Task: estimate the r²SCAN+rVV10 result for MgGa$_2$Te$_2$Se$_2$ (P1).
Answer: volume 28 Å³/atom

Task: estimate the PET-OMAD-S (machine-learned potential) result for Tl$_2$ZnI$_3$Cl (P2$_1$).
Answer: formation energy -0.8 eV/atom

Q: What does WC give for Li5AgCl6 (P-3m1) (-4.5% uniaxial strain along [1-100])?
A: The computed band gap is 3.2 eV.

Q: What does r²SCAN+rVV10 give for the (10-12) surface of AlB2-type HfB2 (P6/mmm)?
A: The surface energy is 4.0 J/m2.

Q: What does r²SCAN give for ZrOsP (Pnma)?
A: The density is 11.25 g/cm³, the energy above competing phases is 11 meV/atom, the cohesive energy is 6.76 eV/atom and the states at Fermi level is 0.53 per eV per atom.

Task: estimate the GGA-PBEsol result for AgBiS2 (R-3m).
Answer: volume 21 Å³/atom
In experiments on AgBiS2 (P-3m1), the volume is 22.79 Å³/atom (diffraction).

Task: estimate the PET-OMAD-S (machine-learned potential) result for defect chalcopyrite HgAl$_2$S$_4$.
Answer: volume 22 Å³/atom
In the lab, it shows a volume of 22.07 Å³/atom (diffraction).

Q: What does r²SCAN give for A15 triniobium germanide?
A: The volume is 17 Å³/atom.
Measurements on it find a volume of 17.25 Å³/atom (diffraction).

Task: estimate the GGA-PBEsol result for 2H-germanium (at 6 GPa) (remark: without LO-TO splitting).
Answer: highest zone-center phonon frequency 310 cm-1
Experiment gives Ge (4-layer polytype, P63/mmc) at ambient pressure a highest zone-centre phonon of 299 cm⁻¹ (powder, Raman).

Task: estimate the r²SCAN+SOC result for a copper atom occupying a platinum lattice site (Cu$_\text{Pt}$) (site 2 of 3) in Pt$_3$NiAl$_6$ (P3m1) (1 in 9).
Answer: density of states within about 0.4 eV of the Fermi level 0.194 states/eV per atom

Task: estimate the HSE result for RbAuBr$_3$ (C2/m).
Answer: computed least direct gap 0.89 eV

Task: estimate the r²SCAN result for Ra$_3$Pr$_4$O$_9$ (R3).
Answer: density 7.23 g/cm³ and energy above competing phases 19 meV/atom

Task: estimate the GGA-PBE result for elpasolite Rb$_2$NaYF$_6$ (remark: doubtful).
Answer: hole mass (harmonic mean over directions) 4.625 m_e

Task: estimate the GGA-PBEsol result for ordered Ge$_{0.5}$Si$_{0.5}$O$_2$ (Pmn2$_1$).
Answer: computed smallest direct gap 2.894 eV

Q: What does GGA-PBE give for InAlO$_3$ (R3m) (-2.4% biaxial strain in the (0001) plane)?
A: The mean electron effective mass is 0.27 m_e.

Task: estimate the GGA-PBE result for Zr$_2$TiSiO$_8$ (Cmmm) (remark: without LO-TO splitting).
Answer: highest zone-center phonon frequency 787 cm-1

Q: What does r²SCAN give for α-CaAlF5 (C2/c)?
A: The electronic permittivity by r2SCAN is 1.96.

Task: estimate the revPBE result for B2 AlPt (Pm$\bar{3}$m).
Answer: formation energy -0.9 eV/atom
Experimentally, AlPt (P213) has a formation enthalpy of -199.9 kJ/mol (quoted from the de Boer and Pretorius compilations).

Q: What does GGA-PBE give for AlYO$_3$ (P3m1)?
A: The formation energy is -3.0 eV/atom.
Measurements on AlYO3 (perovskite, Pnma) find a formation enthalpy of -1813.4 kJ/mol, or -3.7589 eV/atom (298 K).

Q: What does r²SCAN+rVV10 give for PbGa2Te4 (I-4)?
A: The density is 6.11 g/cm³, the energy above competing phases is 61 meV/atom and the cohesive energy is 3.09 eV/atom.

Q: What does r²SCAN+rVV10 give for K2(BF4)F (P21/c)?
A: The lowest optical vibration at Γ is 21 cm⁻¹ and the highest vibration at Γ, with the longitudinal shift is 1146 cm⁻¹.

Q: What does HSE06@PBE give for InBP$_2$ (P$\bar{4}$m2)?
A: The computed band gap is 0.8 eV.

Task: estimate the r²SCAN result for SrPtSb (P63/mmc).
Answer: net magnetic moment 0.0 μB/atom

Task: estimate the rev-vdW-DF2 result for indium monobismuthide (P4/nmm).
Answer: formation energy 0.0 eV/atom

Task: estimate the r²SCAN+rVV10 result for double perovskite Cs$_2$BiInBr$_6$.
Answer: volume 40 Å³/atom

Task: estimate the B3LYP result for galena (lead monosulfide) (Fm$\bar{3}$m) (+1.2% biaxial strain in the (001) plane).
Answer: computed band gap 1.5 eV
Experiment gives unstrained PbS (Fm-3m) a band gap of 0.4 eV (298 K).

Task: estimate the PET-OMAD-S (machine-learned potential) result for ordered K$_{0.25}$Na$_{0.75}$F (Pm$\bar{3}$m).
Answer: bulk modulus 42 GPa

Task: estimate the PBEsol with the coupling to phonons result for Ba$_2$PdHg (Fm$\bar{3}$m).
Answer: Sommerfeld coefficient γ 12.97 mJ/(mol K²)

Q: What does PET-MAD-S 1.6 (machine-learned potential) give for TlGaPAs (Pmm2) (-1% uniaxial strain along [001])?
A: The energy relative to the unstrained cell is 0.465 meV/atom and the uniaxial stress, positive in tension is -0.584 GPa.

Q: What does r²SCAN give for Li5Be4N3 (R-3m)?
A: The shear modulus is 30 GPa and the Young's modulus is 77 GPa.

Q: What does HSE give for Ra$_3$SiO$_5$ (P$\bar{4}$3m)?
A: The computed least direct gap is 3.66 eV.

Task: estimate the GGA-PBE result for Lu$_2$BN (Cmcm).
Answer: volume 14 Å³/atom